Calculated properties

Within r2SCAN, RbTaN2 (Fd-3m) is found to have an atomic volume of 21.7 Å3/atom.
InSnO3 (P-31m) (-0.8% biaxial strain in the (0001) plane) was studied in PBEsol+D3, where its atomic volume equals 17.1 Å3/atom.
Y3Pt4 (R-3) was studied in r2SCAN, where its atomic volume equals 20.5 Å3/atom.
Within PBEsol, bronze-phase TiO2 (uniaxially strained by -0.5% along [100]) is found to have an atomic volume of 11.8 Å3/atom. Experiment gives unstrained TiO2 (P42/mnm) a volume of 10.40 Å³/atom (diffraction).